Simulation summary

Experiment gives unstrained LaAlO3 (R-3c) a thermal conductivity of 9 W/(m K) (295 K). r2SCAN predicts that rhombohedral LaAlO3 (R-3c) (-1.2% uniaxial strain along [1-100]) has a wavenumber of the lowest-lying optical phonon at the Brillouin zone centre (negative if imaginary) of 49.63 1/cm, an orientation-averaged phonon thermal conductivity at 300 K of 11.37 W/mK and a direction-averaged lattice contribution to the thermal conductivity at 300 K with every element isotopically pure of 11.38 W/mK. PBEsol gives Al1 Ga1 N4 Sc2 (I-4, no. 82) a bulk elastic modulus of 167 GPa. GW (G0W0 from r²SCAN) predicts that Ge1 Se3 Si1 (C2/m, no. 12) has a computed VBM–CBM gap of 1.92 eV. r²SCAN+U predicts that nickel metaphosphate (C2/c, no. 15) (at 600 K) has a κ_lat of 4.0 W/mK, a lattice thermal conductivity without isotope scattering of 4.0 W/mK, a lattice thermal conductivity at a grain size of 100 nm of 3.5 W/mK, a lattice heat diffusivity of 1.3 mm²/s, a ρc_v of 3.16 MJ/(m³ K) and a C_v-weighted anharmonic phonon linewidth as % of frequency of 3.2. BEEF-vdW gives RbMgSbI6 (P312) (at 6 GPa) an average volume per atom of 36.5 A^3/atom. r²SCAN+rVV10 predicts that C7H8IN (P212121) has an absolute value of eQV_zz/h at the iodine nucleus of 1724 MHz and a highest pure quadrupole resonance frequency of iodine of 517 MHz. r²SCAN+D3(BJ) predicts that β-krypton difluoride (P42/mnm, no. 136) (remark: doubtful) has an electron effective mass of 1.11 m₀. r2SCAN gives Al6 Ge8 O1 Sr13 (C2/m, no. 12) a V_zz(O) of 4.23 ×10²¹ V/m², an asymmetry parameter η of the O EFG tensor of 0.70, an absolute value of eQV_zz/h at the oxygen nucleus of 2.62 MHz and a highest pure quadrupole resonance frequency of oxygen of 0.728 MHz. r2SCAN predicts that CdCo2Se4 (Fd-3m) has a formation enthalpy of -0.41 eV atom⁻¹. r²SCAN with spin–orbit coupling predicts that electrons in SrLaAuS3 (Cmcm) has a maximum S²σ/τ at 600 K for abs(S) ≥ 100 μV/K of 15 ×10¹⁰ W/(m K² s). r²SCAN+rVV10 gives amorphous Ge10Se80Te10 (remark: a learned potential made the glass) a high-frequency dielectric constant ε_∞ of 8.04 and a total static dielectric constant of 11.8. r2SCAN predicts that Er1 Ge1 Pd1 (Imm2, no. 44) has a mean Bader atomic volume of erbium of 15.5 Å3, a mean Bader atomic volume of palladium of 21.3 Å3 and a mean Bader atomic volume of germanium of 19.9 Å3. r2SCAN predicts that Mo1 O12 Os1 Re2 (P4/mmm, no. 123) has a theoretical density of 6.67 g/cm³, a ΔE vs. competing phases of 21 meV atom⁻¹ and a crystal binding energy relative to isolated atoms of 5.54 eV atom⁻¹. r²SCAN+rVV10 with HSE06 band edges predicts that Pnnm RuAs2(010) on P-3m1 La2O3(0001) has a valence band offset E_v(film) − E_v(substrate) of 1.99 eV and a conduction band offset E_c(film) − E_c(substrate) of -2.28 eV. r2SCAN gives BaSr4Ca5 (P4/mmm) an asymmetry parameter η of the Ba EFG tensor of 0.00. r²SCAN with HSE06 band edges predicts that a V_S center in α-yttrium fluorosulfide (P4/nmm, no. 129) (remark: further charges may be stable) has a no-phonon line energy for hole trapping by the defect in charge state +1 of 2.06 eV and an average phonon energy for hole capture in charge state +1 of 30 meV.